First-principles data

In the lab, TiRh3 (Pm-3m) shows a volume of 13.96 Å³/atom (diffraction). With DFT (LDA), we obtain for TiRh3 (space group Pm-3m) a V/N of 13 Å³/atom.